DFT results

Task: estimate the PBE+U result for LiCr2O4 (space group C2/m).
Answer: ρ_calc 4.00 g/cm3 and N(EF) 0.60 per eV per atom

Q: What does GGA-PBEsol give for Cu2RhAg (space group P3m1)?
A: The atomic volume is 13.4 Å3/atom.

Q: What does r²SCAN give for wurtzite-stannite copper cadmium germanium sulfide?
A: The ρ_calc is 4.62 g/cm3, the E_hull (compound itself excluded from the hull) is -3 meV per atom and the E_coh is 3.58 eV/atom.
In the lab, Cu2CdGeS4 (Pmn21) shows a density of 4.6 g/cm³ (orthorhombic, calculated from X-ray cell).

Q: What does r2SCAN+rVV10 give for ThOI2 (space group Cmcm)?
A: The magnetization M is 0.00 μ_B/atom.

Q: What does GGA-PBEsol give for AuIn2 (space group Fm-3m) (-1% biaxial strain in the (001) plane)?
A: The basal-plane ρe-ph at room temperature is 7.570 micro-ohm cm, the 300 K lattice-scattering resistivity along c is 7.184 micro-ohm cm, the total EPC strength λ is 0.379 and the electronic MFP λe (T = 300 K) is 15.91 nm.
In the lab, unstrained AuIn2 (Fm-3m) shows a resistivity of 8 μΩ cm (295 K, quoted from Jan et al.) and a resistivity of 6.3 μΩ cm (273 K).

Task: estimate the GGA-PBEsol result for Ga3P2Sb (space group I-4m2).
Answer: wavenumber of the lowest-lying optical phonon at the Brillouin zone centre (negative if imaginary) 60.33 cm^-1, average lattice thermal conductivity at room temperature 20.68 W/mK, lattice thermal conductivity perpendicular to the c axis at room temperature 24.46 W/mK and mean κ_lat of the monoisotopic crystal at room temperature 21.39 W/mK

Q: What does the Bethe-Salpeter equation (on r2SCAN's bands) give for Rb2NiCl6 (space group Fm-3m)?
A: The Bethe-Salpeter binding energy Eb of the first singlet exciton is 0.911 eV, the energy separation from S1 to the first bright excitonic state is 864 meV and the exciton singlet–triplet splitting is 286.6 meV.

Task: estimate the r2SCAN+U result for CdFeF4 (space group I4_1md).
Answer: ρ_calc 4.93 g/cm3

Q: What does r²SCAN give for Ca2MgCd3 (space group P63/mmc)?
A: The atomic volume is 25.5 Å3/atom.

Task: estimate the GGA-PBE result for BaSrCoNiO5 (space group Pmmm) (at 8 GPa).
Answer: atomic volume 12.3 Å3/atom

Task: estimate the r²SCAN result for Ba3TiNb2O10 (space group Cmcm).
Answer: frequency of the highest optical mode at q = 0 neglecting LO–TO splitting 825 cm^-1

Q: What does r²SCAN give for AuZn2 (space group Fm-3m)?
A: The density of states within about 0.2 eV of the Fermi energy is 0.347 states/eV per atom, the mean Fermi speed is 11.77 10⁵ m/s, the Drude ħω_p (rms average over x, y and z) is 8.793 eV and the orientationally averaged ρλ figure of merit is 8.286 10⁻¹⁶ Ω m².

Q: What does GGA-PBE give for NbMnP (space group Pnma) (no spin)?
A: The ρ_calc is 7.58 g/cm3, the E_coh is 5.62 eV/atom and the N(EF) is 1.05 per eV per atom.

Task: estimate the r2SCAN+U result for FeF3 (space group I4/mmm).
Answer: ρ_calc 3.45 g/cm3
When FeF3 (D0_12, R-3c) is measured, the density is 3.52 g/cm³.

Q: What does PBE+D4 give for a sheet of In2TeSe (space group R3m) (1 layer)?
A: The energy of cleavage is 0.31 J/m^2.

Task: estimate the GGA-PBE result for Li8CuO4(O2)3 (space group P4/mmm).
Answer: ρ_calc 2.16 g/cm3, E_hull (compound itself excluded from the hull) 176 meV per atom, E_coh 3.62 eV/atom and N(EF) 0.21 per eV per atom

Task: estimate the r2SCAN+rVV10 result for a ThPd2Al3(11-20) slab (space group P6/mmm).
Answer: surface energy γ 1.89 J/m^2

Task: estimate the GGA-PBEsol result for D03 Cu3Al (+1.6% biaxial strain in the (001) plane).
Answer: wavenumber of the lowest-lying optical phonon at the Brillouin zone centre (negative if imaginary) 158.7 cm^-1

Task: estimate the GGA-PBE result for TiNbMoAl5 (space group P4/mmm).
Answer: density of states within about 0.2 eV of the Fermi energy 0.578 states/eV per atom

Q: What does HSE give for RbAcHgTe3 (space group Cmcm)?
A: The calculated minimum direct band gap is 1.77 eV.

Q: What does WC give for AlB2-type YB2 (space group P6/mmm) (-2.4% biaxial strain in the (0001) plane)?
A: The atomic volume is 11.5 Å3/atom.
Measurements on unstrained YB2 (P6/mmm) find a volume of 12.12 Å³/atom (diffraction).

Task: estimate the r2SCAN+rVV10 result for LiMnAs (space group P4/nmm).
Answer: highest hole effective mass in any crystal direction 8.59 m_e, separation ΔE between the top valence band and the next lower band at the hole band edge 0.00 eV, minimum energy separation to the next conduction band for states near the CBM 0.00 eV and smallest separation ΔE_min to the next band for near-edge hole states 0.00 eV

Q: What does r²SCAN give for CaMgNi (space group P-62m)?
A: The magnetization M is 0.00 μ_B/atom.

Task: estimate the r2SCAN+rVV10 result for a freestanding sheet of GeBiSbTe4 (space group R3m) (1 layer).
Answer: energy of cleavage 0.32 J/m^2